When ThCr2B6 (Immm, Z = 2, X-ray diffraction) is measured, the unit-cell volume is 174.1 Å³.